antifluorite Li2Se (Fm-3m): calculated and measured properties

Lattice constant a: calculated: r2SCAN 5.985 Å; rev-vdW-DF2 5.982 Å; PBEsol 5.947 Å; PBE 6.006 Å; HSE06 5.973 Å; LDA 5.848 Å; vdW-DF2 6.087 Å; optB88-vdW 5.991 Å; HSEsol 5.939 Å; LAK 6.025 Å; vdW-DF3-opt2 5.962 Å; vdW-DF-cx 6.002 Å; r²SCAN+D3 5.921 Å; PBE0 5.974 Å | lab: 6.002 Å (antifluorite)
Density: calculated: vdW-DF3-opt2 2.91 g/cm³; r²SCAN+rVV10 2.91 g/cm³; PBE 2.848 g/cm³; PBEsol 2.933 g/cm³; HSE06 2.89 g/cm³; r2SCAN 2.88 g/cm³; r²SCANh 2.88 g/cm³ | lab: 2.91 g/cm³; 2.83 g/cm³ (fluorite, X-ray)
Heat capacity at 300 K: calculated: PET-OMAD-S (machine-learned potential) 67.38 J/(K mol Li2Se); PBE 67.65 J/(K mol Li2Se); PBEsol 66.75 J/(K mol Li2Se) | lab: 71.47 J/(mol K) (heat capacity, 298.15 K)
Volume: calculated: SCAN 17.92 Å³/atom; RPBE 18.88 Å³/atom; PBE+D3 17.03 Å³/atom; optB86b-vdW 17.85 Å³/atom; rVV10 18.14 Å³/atom; r2SCAN 17.88 Å³/atom; PBE0 17.77 Å³/atom; PBE 18.07 Å³/atom; PET-OMATPES (a learned potential that was trained on r²SCAN), at its own relaxed structure and not DFT's 17.73 Å³/atom; HSE06 17.76 Å³/atom; PBEsol 17.52 Å³/atom; LAK 18.22 Å³/atom; revPBE+D3 16.1 Å³/atom; LDA 16.92 Å³/atom | lab: 18.05 Å³/atom (diffraction)